DFT results

Hg2AlCrF5 (Cmmm)
functional: r2SCAN+U
largest atomic magnetic moment: 2.98 Bohr magnetons
saturation magnetisation μ_0M_s: 0.00 T
energy gain of the FM state over the most stable alternative spin configuration: -53 meV per magnetic atom

diamond cubic silicon (Fd-3m)
functional: PW91
mean atomic volume: 20 Å³/atom
experiment: volume 20.02 Å³/atom (298 K, diffraction)